DFT results

According to a Pourbaix diagram (r2SCAN+U, with tabulated energies of ions and oxides), Fe3O4 in C2/m (pH: 7) has a driving force to decompose in water at pH 7 and 1.23 V of 0.15 eV per atom, a share of its atoms other than O and H that dissolve or leave as gas at pH 7 and 1.23 V of 0.0 % and a volume of the solids with oxygen that it turns into at pH 7 and 1.23 V, over its own of 1.0.